Calculated properties

r2SCAN+U shifted to the HSE06 gap gives FeCa₂SbO₆ in P2₁/m a refractive index at long wavelengths of 2.01, an electronic permittivity of 4.05, a refractive index at 589 nm of 2.07, a birefringence at long wavelengths of 0.055, a birefringence at 589 nm of 0.074 and a Abbe number of 22. r2SCAN+rVV10 shifted to the HSE06 gap predicts that CuC₆O₄N₈H₄ in P1̄ has a refractive index at long wavelengths of 1.78, an electronic permittivity of 3.18, a refractive index at 589 nm of 1.82, a birefringence at long wavelengths of 0.446, a birefringence at 589 nm of 0.481 and a Abbe number of 29. r2SCAN+rVV10 shifted to the HSE06 gap predicts that C₉H₈MnO₈ in P1̄ has a refractive index at long wavelengths of 1.76, an electronic permittivity of 3.10, a refractive index at 589 nm of 1.81, a birefringence at long wavelengths of 0.299, a birefringence at 589 nm of 0.346 and a Abbe number of 22. r2SCAN shifted to the HSE06 gap gives Ho(OH)S in P21/m a refractive index at long wavelengths of 2.12, an electronic permittivity of 4.49, a refractive index at 589 nm of 2.19, a birefringence at long wavelengths of 0.187, a birefringence at 589 nm of 0.221 and a Abbe number of 23. r2SCAN+rVV10 shifted to the HSE06 gap gives AuCsBrCl₂ in I4/mmm a refractive index at long wavelengths of 2.80, an electronic permittivity of 7.84, a birefringence at long wavelengths of 1.072, a birefringence at 589 nm of 0.308, an onset of direct absorption at 1 per μm of 1.13 eV and a calculated onset above band gap of 0.05 eV. r2SCAN+rVV10 shifted to the HSE06 gap gives C5H6BiCl4N in Cc a refractive index at long wavelengths of 1.88, an electronic permittivity of 3.53, a refractive index at 589 nm of 1.93, a birefringence at long wavelengths of 0.131, a birefringence at 589 nm of 0.142 and a Abbe number of 22. r2SCAN shifted to the HSE06 gap gives AgLi₂PS₄ in Pmn2₁ a refractive index at long wavelengths of 2.19, an electronic permittivity of 4.79, a refractive index at 589 nm of 2.28, a birefringence at long wavelengths of 0.071, a birefringence at 589 nm of 0.095 and a Abbe number of 18. r2SCAN shifted to the HSE06 gap predicts that skutterudite Fe₄CeP₁₂ has a refractive index at long wavelengths of 4.17, an electronic permittivity of 17.4, a refractive index at 589 nm of 5.40, an onset of direct absorption at 1 per μm of 1.51 eV, a calculated onset above band gap of 0.35 eV and an onset of direct absorption at 10 per μm of 1.94 eV. As measured, it has an electronic permittivity of 31 (filled skutterudite, cubic, single crystal, infrared reflectance with Kramers-Kronig analysis). r2SCAN+U shifted to the HSE06 gap gives AuNiRb₂O₄ in Cm a refractive index at long wavelengths of 1.86, an electronic permittivity of 3.47, a refractive index at 589 nm of 1.94, a birefringence at long wavelengths of 0.523, a birefringence at 589 nm of 0.635 and an onset of direct absorption at 1 per μm of 3.17 eV. r2SCAN+rVV10 shifted to the HSE06 gap gives Pb₂CaS₃ in Immm a refractive index at long wavelengths of 3.03, an electronic permittivity of 9.17, a refractive index at 589 nm of 3.60, a birefringence at long wavelengths of 0.260, a birefringence at 589 nm of 0.749 and an onset of direct absorption at 1 per μm of 2.04 eV. r2SCAN shifted to the HSE06 gap + SOC gives Ba4BiTe2Br in I4/mmm a refractive index at long wavelengths of 2.64, an electronic permittivity of 6.95, a refractive index at 589 nm of 2.74, a birefringence at long wavelengths of 0.120, a birefringence at 589 nm of 0.101 and an onset of direct absorption at 1 per μm of 0.79 eV. r2SCAN shifted to the HSE06 gap gives PuLiSe₂ in R3̄m a refractive index at long wavelengths of 2.51, an electronic permittivity of 6.28, a refractive index at 589 nm of 2.82, a birefringence at long wavelengths of 0.277, a birefringence at 589 nm of 0.515 and an onset of direct absorption at 1 per μm of 2.28 eV.